Q: What does r2SCAN+SOC give for monoclinic In3 Sc2 Se6 Y1 (C2/m, no. 12) (remark: The undoped crystal's own electrons and holes change the coefficient by 10 μV/K or more up to 10¹⁸ per cm³ at 600 K and up to 10¹⁹ at 900 K, and the second set's often at heavier doping and lower temperature too. Those values hang on the gap, and on giving electrons and holes the same relaxation time. r2SCAN usually makes a gap too narrow)?
A: The relaxation-time-normalized conductivity at room temperature (undoped, third-highest principal value) is 0.00034 ×10¹⁸ per Ω m s, the relaxation-time-normalized conductivity at 600 K (undoped, third-highest principal value) is 0.079 ×10¹⁸ per Ω m s and the relaxation-time-normalized conductivity at 900 K (undoped, third-highest principal value) is 0.58 ×10¹⁸ per Ω m s.

Q: What does r²SCAN give for HfZrPd3 (C2/m)?
A: The Fermi-level DOS including spin-orbit effects is 0.62 per eV per atom.

Task: estimate the r²SCAN result for a (001) slab of monoclinic Ga2 La5 (C2/c, no. 15) (13.0 Å thick) (remark: doubtful: it includes the strain energy of another functional's geometry).
Answer: surface energy γ 0.97 J/m2

Q: What does r²SCAN give for tetragonal Ba1 Bi1 K1 O4 (I4mm, no. 107)?
A: The average Bader volume of K is 19.1 Å³, the average Bader volume of Ba is 25.1 Å³, the average Bader volume of Bi is 12.3 Å³ and the average Bader volume of O is 15.9 Å³.

Task: estimate the r2SCAN+U+rVV10 result for monoclinic Cl5 Co1 Hg1 K1 (C2/c, no. 15).
Answer: net magnetization 0.00 μB per atom

Q: What does r²SCAN give for cubic Co4 Hf1 Sc1 (F-43m, no. 216)?
A: The ε″ (interband, 3 eV) is 16 and the ε″ (interband, 5 eV) is 8.4.

Q: What does r²SCAN give for a (3-1-24) slab of rhombohedral As1 Co3 Ni4 Si13 (R3, no. 146) (spin-unpolarized)?
A: The surface energy γ is 1.49 J/m2.

Q: What does r2SCAN+D3(BJ)-ATM give for rhombohedral Ga1 O4 Sc1 Zn1 (R3m, no. 160) (+0.75% biaxial strain parallel to (0001))?
A: The theoretical energy gap is 2.96 eV.

Q: What does r2SCAN+rVV10 give for ErMg(110) [Pm-3m] on an AlSb(110) [F-43m] substrate (remark: this method failed a lab check: work of separation)?
A: The work of separation per unit area is 1.72 J/m2.

Task: estimate the r2SCAN+rVV10 result for cubic Ag1 Ba2 Bi1 (Fm-3m, no. 225) (remark: without LO-TO splitting).
Answer: highest phonon wavenumber at q = 0 (without LO–TO splitting) 85 cm^-1

Task: estimate the r2SCAN+rVV10 result for triclinic Hg11 S8 Tc1 Te4 (P1, no. 1).
Answer: net magnetization 0.00 μB per atom

Q: What does r2SCAN with HSE06 band edges give for Na on C's site in C (Fd-3m) (in the growth that favours it most)?
A: The formation energy E_f of the defect with charge +3 for a Fermi level at the top of the valence band is 12.29 eV, the formation energy E_f of the defect with charge +2 for a Fermi level at the top of the valence band is 11.32 eV, the formation energy E_f of the defect with charge +1 for a Fermi level at the top of the valence band is 11.43 eV, the formation energy E_f of the defect with charge -1 for a Fermi level at the top of the valence band is 16.44 eV, the formation energy E_f of the defect with charge -2 for a Fermi level at the top of the valence band is 20.64 eV and the formation energy E_f of the defect with charge -3 for a Fermi level at the top of the valence band is 25.55 eV.

Q: What does r2SCAN+rVV10 give for a (01-12) slab of rhombohedral As1 In1 Te1 Zn1 (R3m, no. 160) (remark: may be polar)?
A: The surface energy γ is 0.76 J/m2.

Q: What does r²SCAN give for black dioptase (CuSiO3) (R-3)?
A: The average phonon frequency of the Cu atoms is 219 cm^-1, the average phonon frequency of the Si atoms is 586 cm^-1 and the average phonon frequency of the O atoms is 524 cm^-1.

Q: What does r2SCAN+rVV10 give for Rb4PoO (Cmcm)?
A: The mh* (∥ c) is 4.3 m_e, the effective hole mass parallel to a is 15 m_e and the hole eff. mass (b direction) is 31 m_e.

Q: What does r²SCAN give for SrC2O2N2 (R3c)?
A: The effective mass of conduction electrons within the a–b plane is 12 m_e and the electron effective mass along the c axis is 1.4 m_e.

Task: estimate the r²SCAN result for ZnIn5 (P-6m2).
Answer: dNN(Zn–In) 2.93 Å and dNN(In–In) 3.31 Å

Task: estimate the r2SCAN+SOC result for holes in TaSeO5 (P1) (remark: The holes are so heavy that they may hop rather than move in bands, which the calculation assumes).
Answer: maximum power factor divided by relaxation time at room temperature 7.5 ×10¹⁰ W/(m K² s), maximum power factor divided by relaxation time at 600 K 7.3 ×10¹⁰ W/(m K² s) and maximum power factor divided by relaxation time at 900 K 6.6 ×10¹⁰ W/(m K² s)

Task: estimate the r²SCAN result for monoclinic Al1 Ba1 O6 Ti2 (Cm, no. 8) (under uniaxial strain of -2% in the [001] direction).
Answer: a 9.132 Å, unit-cell parameter b 5.649 Å, c lattice constant 5.205 Å, ρ_calc 5.345 g/cc, mean NN distance 1.966 Å and d_min(Ba–first shell) 2.414 Å

Task: estimate the PET-OMat-S (machine-learned potential) result for Ag on the Pd site in rhombohedral Pd2 Sb1 Sn4 (R-3m, no. 166) (on 1 of 8 sublattice sites).
Answer: substitution energy 1.10 eV

Q: What does PET-MAD-S 1.6 (machine-learned potential) give for tetragonal Ca4 In1 Zn1 (P4/mmm, no. 123)?
A: The minimum optical phonon frequency ω_min at the Γ point (imaginary modes negative) is 48.06 cm^-1.

Q: What does r²SCAN give for LaWC2 (Pnma)?
A: The σ_abs/V for a small spherical nanoparticle in water at λ = 400–700 nm is 14 μm²/μm³ and the σ_abs/V for a small spherical nanoparticle in water at λ = 700–1350 nm is 5.8 μm²/μm³.

Task: estimate the r²SCAN result for hexagonal As2 Ga1 Hf6 (P-62m, no. 189).
Answer: dNN(Hf–Ga) 2.64 Å and dNN(Hf–As) 2.76 Å

Task: estimate the r2SCAN+SOC result for holes in the valence band of monoclinic Cd1 Cu2 Ge1 S3 Te1 (Cm, no. 8) (remark: The undoped crystal's own electrons and holes change the coefficient by 10 μV/K or more up to 10¹⁸ per cm³ at 600 K and up to 10¹⁹ at 900 K, and the second set's often at heavier doping and lower temperature too. Those values, of which some even have their sign reversed, hang on the gap, and on giving electrons and holes the same relaxation time. r2SCAN usually makes a gap too narrow. HSE06 gives these bands a gap of 1.17 eV).
Answer: thermoelectric power at 600 K and a carrier density of 1e+18 cm⁻³ 438 μV K⁻¹, thermoelectric power at 600 K and a carrier density of 1e+19 cm⁻³ 480 μV K⁻¹, thermoelectric power at 600 K and a carrier density of 1e+20 cm⁻³ 294 μV K⁻¹ and thermoelectric power at 600 K and a carrier density of 1e+21 cm⁻³ 133 μV K⁻¹

In experiments on O12 P4 Rb1 Yb1 (P21/c), the volume is 13.08 Å³/atom (296 K, diffraction).
Task: estimate the r²SCAN result for monoclinic O12 P4 Rb1 Yb1 (P21/c, no. 14).
Answer: volume per atom 13.2 Å³ per atom

Task: estimate the r²SCAN result for Ca2Ag3TaO6 (C2/m).
Answer: electric field gradient Vzz at Ca 3.18 ×10²¹ V/m², Ca-site field-gradient asymmetry parameter 0.02, absolute value of the nuclear quadrupole coupling constant of calcium 3.14 MHz, highest nuclear quadrupole resonance frequency of calcium 0.673 MHz, electric field gradient Vzz at Ta 14.9 ×10²¹ V/m² and Ta-site field-gradient asymmetry parameter 0.03

Task: estimate the N12 result for Cd2Zn3S2Te3 (R3m) (remark: doubtful: the gap is so narrow that the bands may be inverted).
Answer: harmonic mean of the directional hole effective masses 0.218 m_e

Task: estimate the r²SCAN result for V2NiRh5 (I4/mmm).
Answer: L* 89, CIE a* -1, colour coordinate b* 1 and CIE 1976 a,b chroma 1

Q: What does r2SCAN+rVV10 give for triclinic C6H8Cl2CuN4 (P-1, no. 2)?
A: The net magnetization is 0.054 T.

Q: What does r²SCAN give for CuNb2O6 (Pbcn)?
A: The root-mean-square displacement of Cu along one axis at 0 K is 0.041 Å, the root-mean-square displacement of Nb along one axis at 0 K is 0.033 Å and the root-mean-square displacement of O along one axis at 0 K is 0.055 Å.

Q: What does r2SCAN+rVV10 give for a (11-23) slab of rhombohedral Cu1 Na1 S1 (R3m, no. 160) (remark: may be polar)?
A: The surface energy γ is 0.50 J/m2.

Task: estimate the r²SCAN result for trigonal Ac3 O9 Rh2 Sc1 (P-3m1, no. 164).
Answer: r2SCAN band gap before spin-orbit correction 1.43 eV